Measured properties

- Ti (P63/mmc): Activation energy for diffusion of dilute Co (60Co tracer) perpendicular to the c axis in single-crystal hcp Ti, from an Arrhenius fit over 871-1135 K, per mole of Co (positive barrier; an interstitial-type mechanism is suggested; not a mixing enthalpy): value (experimental) 126.1 kJ/mol